Calculated properties

| crystal | symmetry | case | theory | remark | result | expt. |
|---|---|---|---|---|---|---|
| β-manganese dioxide (MnO2) | P4_2/mnm, #136 | - | harmonic phonons (r2SCAN, with PBEsol+U's Born charges) | - | most imaginary phonon (negative, or 0 if there is none) by r2SCAN 0 cm⁻¹; top of the phonon spectrum by r2SCAN 804 cm⁻¹; mean phonon frequency by r2SCAN 441 cm⁻¹; ratio of the lowest phonon gap's upper edge to its lower (1 if there is no gap) by r2SCAN 1.08; zero-point energy by r2SCAN 82.0 meV per atom; vibrational entropy at 298 K by r2SCAN 39.6 J/(mol K) | standard entropy = 53.1 J/(mol K) (298.15 K, evaluated compilation) |
| orthorhombic Nb2 Sn1 Ti3 | Cmmm, #65 | - | r2SCAN | - | energy above hull 40 meV/atom; cohesive energy 5.23 eV/atom; states at Fermi level 1.06 per eV per atom; unenhanced Sommerfeld coefficient 15.00 mJ/(mol K²); density 6.96 g/cm³; formation energy with spin-orbit coupling -0.199 eV/atom | - |
| monoclinic Ba1 Ga3 Mg9 | C2/m, #12 | - | r2SCAN | - | energy above hull 44 meV/atom; cohesive energy 2.15 eV/atom; states at Fermi level 0.35 per eV per atom; unenhanced Sommerfeld coefficient 10.7 mJ/(mol K²); density 3.20 g/cm³ | - |
| tetragonal Ga2 Ge1 Te1 | I-42d, #122 | - | r2SCAN+rVV10 | - | isochoric heat capacity (50 K) 36.0 J/(mol K); isochoric heat capacity (100 K) 66.8 J/(mol K); isochoric heat capacity (200 K) 88.4 J/(mol K); isochoric heat capacity (298 K) 94.4 J/(mol K); isochoric heat capacity (600 K) 98.4 J/(mol K); isochoric heat capacity (1000 K) 99.2 J/(mol K) | - |
| orthorhombic Ga1 Mn6 Si3 Sn2 | Cmmm, #65 | - | PBEsol+DMFT | - | electronic heat capacity coefficient γ 117.20 mJ/(mol K²) | - |
| rhombohedral Ge4 Ni3 | R-3m, #166 | - | PBEsol+DMFT | - | electronic heat capacity coefficient γ 6.601 mJ/(mol K²) | - |
| tetragonal Nb1 P1 Zr1 | I4/mmm, #139 | - | PBEsol+DMFT | - | electronic heat capacity coefficient γ 3.558 mJ/(mol K²) | - |
| LaMg2Pt4Al | R-3m | - | r2SCAN | - | energy above hull 68 meV/atom; cohesive energy 5.21 eV/atom; states at Fermi level 0.40 per eV per atom; unenhanced Sommerfeld coefficient 7.60 mJ/(mol K²); density 11.28 g/cm³; formation energy with spin-orbit coupling -0.964 eV/atom | - |
| rhombohedral Au1 Co3 Si6 | R-3m, #166 | - | r2SCAN | - | energy above hull 53 meV/atom; cohesive energy 4.87 eV/atom; states at Fermi level 0.39 per eV per atom; unenhanced Sommerfeld coefficient 9.1 mJ/(mol K²); density 6.71 g/cm³; formation energy with spin-orbit coupling -0.312 eV/atom | - |
| tetragonal As1 Au1 Cu2 S4 | I-42m, #121 | - | r2SCAN | - | energy above hull 103 meV/atom; cohesive energy 3.40 eV/atom; states at Fermi level 0.006 per eV per atom; unenhanced Sommerfeld coefficient 0.120 mJ/(mol K²); density 5.67 g/cm³; formation energy with spin-orbit coupling -0.156 eV/atom | - |
| orthorhombic hafnium tritelluride (HfTe3) | Cmcm, #63 | - | r2SCAN+rVV10 | - | energy above hull 19 meV/atom; cohesive energy 4.27 eV/atom; states at Fermi level 0.26 per eV per atom; unenhanced Sommerfeld coefficient 2.48 mJ/(mol K²); density 7.88 g/cm³; formation energy with spin-orbit coupling -0.719 eV/atom | - |
| orthorhombic Ca1 Fe3 O5 | Cmcm, #63 | - | r2SCAN+U | - | isochoric heat capacity (50 K) 18.9 J/(mol K); isochoric heat capacity (100 K) 68.4 J/(mol K); isochoric heat capacity (200 K) 144.0 J/(mol K); isochoric heat capacity (298 K) 180.0 J/(mol K); isochoric heat capacity (600 K) 211.5 J/(mol K); isochoric heat capacity (1000 K) 219.6 J/(mol K) | - |
| monoclinic S4 Sn3 Te4 Ti1 | C2, #5 | under biaxial strain of -0.75% in the (100) plane | PBEsol+DMFT | - | electronic heat capacity coefficient γ 9.23 mJ/(mol K²) | - |
| trigonal C1 N1 Nb2 Ta2 | P3m1, #156 | - | PBEsol+DMFT | - | electronic heat capacity coefficient γ 6.552 mJ/(mol K²) | - |
| ScFe6Ge4 | R-3m | (0001) surface, 13.1 Å film | PBEsol+DMFT | not the ground state | electronic heat capacity coefficient γ 319.8 mJ/(mol K²) | - |
| monoclinic Ge2 Ni3 Y2 | C2/m, #12 | - | r2SCAN | - | energy above hull 106 meV/atom; cohesive energy 4.90 eV/atom; states at Fermi level 0.53 per eV per atom; unenhanced Sommerfeld coefficient 8.75 mJ/(mol K²); density 7.14 g/cm³ | - |
| chalcopyrite copper gallium telluride (CuGaTe2) | - | - | r2SCAN+rVV10, harmonic, at constant volume | - | harmonic heat capacity at 298 K by r2SCAN 95.6 J/(mol K) | - |
| Ca2MgBiAs | Cmc21 | - | PET-OMAD-S (machine-learned potential) | - | lowest optical phonon at the zone centre (negative if imaginary) 47.75 cm⁻¹; mean linear thermal expansion coefficient at 300 K 17.77 10⁻⁶/K; mean Grüneisen parameter at 300 K 1.397; heat capacity at constant pressure at 300 K 121.50 J/(mol K); entropy at 298.15 K 189.85 J/(mol K) | - |
| hexagonal Fe1 Hf1 Sb1 | P6_3mc, #186 | - | PBEsol+DMFT | - | electronic heat capacity coefficient γ 13.812 mJ/(mol K²) | - |
| tetragonal Ru2 Ta1 W2 | I4/mmm, #139 | - | PBEsol+DMFT | - | electronic heat capacity coefficient γ 13.575 mJ/(mol K²) | - |
| CoMn3B2 | Fmm2 | - | PBEsol+DMFT | - | electronic heat capacity coefficient γ 69.12 mJ/(mol K²) | - |
| tetragonal Ga6 Hf1 Mo1 | P4/mmm, #123 | - | r2SCAN | - | energy above hull 50 meV/atom; cohesive energy 3.88 eV/atom; states at Fermi level 0.35 per eV per atom; unenhanced Sommerfeld coefficient 6.64 mJ/(mol K²); density 9.10 g/cm³ | - |
| a-La0.54Ti0.46O1.73 | - | - | r2SCAN+rVV10 | a learned potential made the glass | vibrational entropy at 300 K 2.62 k_B per atom; zero-point energy 62.7 meV/atom | - |
| Ni3GaTe2 | P63/mmc | - | PBEsol+DMFT | - | electronic heat capacity coefficient γ 10.866 mJ/(mol K²) | - |